| compound | space group | case | functional | remark | result | experiment |
|---|---|---|---|---|---|---|
| orthorhombic Hg₃AsF₆ | Immm | - | rev-vdW-DF2 | - | magnetic moment per atom 0.00 μ_B/atom | - |
| double perovskite Ba2MgWO6 | Fm-3m | at 2.5 GPa | HSE06@PBE | - | calculated band gap Eg 4.72 eV | - |
| tetragonal Cd₂SnSSe₂ | I4mm | - | PBEsol | - | frequency of the lowest Γ-point optical mode (negative values denote imaginary frequencies) 21.17 cm⁻¹ | - |
| tetragonal HfGeTe | P4/nmm | - | PBE | - | mass per unit volume 9.69 g/cc; decomposition energy (negative if stable) 10 meV per atom; cohesive energy Ec 4.84 eV atom⁻¹; N(EF) 0.15 per eV per atom | density 9.88 g/cm³ (tetragonal, X-ray density) |
| hexagonal Ba₄OBr₃Cl₃ | P6₃mc | - | r2SCAN+rVV10 | - | min. optical phonon freq. (Γ point) 41 cm⁻¹; wavenumber of the highest vibrational mode at the Brillouin zone center with TO–LO splitting 363 cm⁻¹; average frequency of the IR-active modes 115 cm⁻¹ | - |
| Sr3Cu2Si4 | P-62m | - | r2SCAN+rVV10 | - | mass per unit volume 4.15 g/cc; cohesive energy Ec 4.21 eV atom⁻¹; N(EF) 0.34 per eV per atom | - |
| rhombohedral InAl₅N₆ | R3 | - | PBEsol | - | static k value 9.3 | - |
| Li2Cu2HfS4 | P-42m | - | PBE | - | average volume per atom 20.7 A^3/atom | - |
| monoclinic CuScTe₂ | C2/m | - | r²SCAN | - | magnetic moment per atom 0.00 μ_B/atom | - |
| cubic Ti₄CN₃ | Pm-3m | - | LDA | - | calculated band gap Eg 0.00 eV | - |
| Ni3Si | Pm-3m | +0.8% uniaxial strain along [111] | PET-MAD-S 1.6 (machine-learned potential) | without LO-TO splitting | maximum zone-center phonon frequency (no LO-TO splitting) 327 cm⁻¹ | - |
| rock-salt caesium fluoride | Fm-3m | - | PBE | - | bulk modulus 21 GPa | bulk modulus 23.89 GPa (NaCl structure, 298 K, from single-crystal elastic constants) |
| orthorhombic TaMnCo₂B₆ | Amm2 | - | r²SCAN | - | maximum atomic magnetic moment μ_max 2.99 μB; μ_0M_s 0.00 T; magnitude of the spin polarization at the Fermi level 0.0 %; FM stabilisation energy against the most favourable competing order -42 meV per magnetic atom | - |
| hexagonal MgFeAs | P-62m | - | r²SCAN | - | mass per unit volume 5.42 g/cc; cohesive energy Ec 3.36 eV atom⁻¹; N(EF) 0.109 per eV per atom | - |
| TlAlAs2O6 | P21 | - | r2SCAN+rVV10 | - | mass per unit volume 4.30 g/cc; decomposition energy (negative if stable) 90 meV per atom; cohesive energy Ec 4.66 eV atom⁻¹ | - |
| α-titanium | P6₃/mmc | - | LDA | - | density of electronic states g(E) within roughly 0.2 eV on either side of the Fermi level 1.045 states/eV per atom; avg. Fermi velocity vF 2.625 10⁵ m/s | - |
| cubic VPdGa | F-43m | - | r²SCAN | - | calculated band gap Eg 0.38 eV | - |
| rhombohedral terbium orthoferrite | R3c | - | a switching path (energies and Berry phases in r2SCAN) | - | intrinsic coercive field 6.5 MV/cm | - |
| Li2ZrF6 | P-31m | - | r²SCAN | - | mass per unit volume 3.69 g/cc; decomposition energy (negative if stable) -10 meV per atom; cohesive energy Ec 5.26 eV atom⁻¹ | - |
| marcasite FeS2 | Pnnm | +1.5% uniaxial strain along [001] | LDA | - | average volume per atom 13.0 A^3/atom | unstrained FeS2 (Pnnm): volume 13.61 Å³/atom (diffraction) |
| O3-NaScO₂ | R-3m | ε_biax = +1% in the (0001) plane | PW91 | - | average volume per atom 12.2 A^3/atom | unstrained NaScO2 (R-3m): volume 11.77 Å³/atom (diffraction) |
| hexagonal TiTaCu₂ | P-6m2 | - | PBEsol | - | frequency of the lowest Γ-point optical mode (negative values denote imaginary frequencies) 67.17 cm⁻¹ | - |
| monoclinic InGa₃AsP₃ | Cm | - | HSE06 | - | calculated Eg (direct) 1.55 eV | - |
| rhombohedral Mg₂ZnWO₆ | R3 | - | HSE06 | - | calculated Eg (direct) 4.65 eV | - |
| w-boron nitride | - | (10-10)-plane biaxial strain: +2%, cell clamped out of plane | PET-OMat-S (machine-learned potential) | - | frequency of the lowest Γ-point optical mode (negative values denote imaginary frequencies) 452.8 cm⁻¹ | - |
| Ni3InH | P63/mmc | - | PBE | - | calculated band gap Eg 0.00 eV | - |
| α-V2O5 | Pmmn | - | DD-RSH-CAM | - | calculated DD-RSH-CAM Eg(min. direct) − Eg(fundamental) 0.32 eV | - |
| tetragonal RbAgCl₂ | P4/mmm | - | LDA | doubtful: the cell and its end members may not have kept one structure | mixing energy relative to RbCl and AgCl in the Fm-3m structure 181.2 meV per atom | - |
| hexagonal MoGe | P-6m2 | - | PBEsol | - | average volume per atom 15.5 A^3/atom | - |
| hexagonal lithium iron dioxide | P-6m2 | - | r2SCAN+U | - | mass per unit volume 3.94 g/cc; decomposition energy (negative if stable) 71 meV per atom | LiFeO2 (cubic, Fm-3m): density 4.368 g/cm³ (single crystal) |
| Li5I2Br3 | I4/mmm | - | r²SCAN | - | optical dielectric constant 3.46 | - |
| tetragonal HfTiC₂ | I4₁/amd | - | PBEsol | without LO-TO splitting | maximum zone-center phonon frequency (no LO-TO splitting) 635 cm⁻¹ | - |